Simulation summary

According to rigid-ion Morse (force field), SnGeO4 (space group Cmmm, orthorhombic) (uniaxial ε_[010] = +2.4%, ε_⊥ = 0) (remark: without LO-TO splitting) has a highest Γ-point phonon frequency of 885 cm-1. At the GGA-PBEsol level, merenskyite (PdTe2) (-0.8% (0001) biaxial strain) (remark: without LO-TO splitting) shows a highest Γ-point phonon frequency of 187 cm-1. At the PET-OMAD-S (machine-learned potential) level, hexagonal-diamond Ge (space group P6_3/mmc, hexagonal) (remark: without LO-TO splitting) shows a highest Γ-point phonon frequency of 285 cm-1. In experiments on it, the highest zone-centre phonon is 299 cm⁻¹ (4-layer polytype, powder, Raman). At the GGA-PBEsol level, Ti2NaN3 (space group P-3m1, trigonal) (remark: without LO-TO splitting) shows a highest Γ-point phonon frequency of 677 cm-1. At the r2SCAN+rVV10 level, VCu3O4 (space group I-42m, tetragonal) (remark: without LO-TO splitting) shows a highest Γ-point phonon frequency of 700 cm-1. At the r²SCAN level, CsV3O12SeTe (space group P6_3, hexagonal) (remark: without LO-TO splitting) shows a highest Γ-point phonon frequency of 969 cm-1. According to GGA-PBEsol, InY2N3 (space group P-3m1, trigonal) (remark: without LO-TO splitting) has a highest Γ-point phonon frequency of 561 cm-1. At the PET-OMAD-S (machine-learned potential) level, CaCd2Sb2 (space group P-3m1) (remark: without LO-TO splitting) shows a highest Γ-point phonon frequency of 166 cm-1. According to PET-OMat-S (machine-learned potential), purple plague (AuAl2) (space group Fm-3m) (+1.6% biaxial strain in the (110) plane, other dimensions held) (remark: without LO-TO splitting) has a highest Γ-point phonon frequency of 222 cm-1. At the r2SCAN+rVV10 level, AgSbS2 (space group R-3m) (remark: without LO-TO splitting) shows a highest Γ-point phonon frequency of 255 cm-1. According to PET-OMat-S (machine-learned potential), Hg5S3Se2 (space group Cm, monoclinic) (remark: without LO-TO splitting) has a highest Γ-point phonon frequency of 246 cm-1. At the PET-OMAD-S (machine-learned potential) level, PtPb (space group P63/mmc) (remark: without LO-TO splitting) shows a highest Γ-point phonon frequency of 155 cm-1. According to LDA, rutile-type RhO2 (remark: without LO-TO splitting) has a highest Γ-point phonon frequency of 781 cm-1. According to GGA-PBEsol, GaYN2 (space group P-4m2, tetragonal) (remark: without LO-TO splitting) has a highest Γ-point phonon frequency of 602 cm-1. According to PET-OMat-S (machine-learned potential), Ag2PtIr (space group P4/mmm, tetragonal) (remark: without LO-TO splitting) has a highest Γ-point phonon frequency of 174 cm-1. At the r²SCAN level, KNa3S2O8 (space group P-3, trigonal) (remark: without LO-TO splitting) shows a highest Γ-point phonon frequency of 1209 cm-1.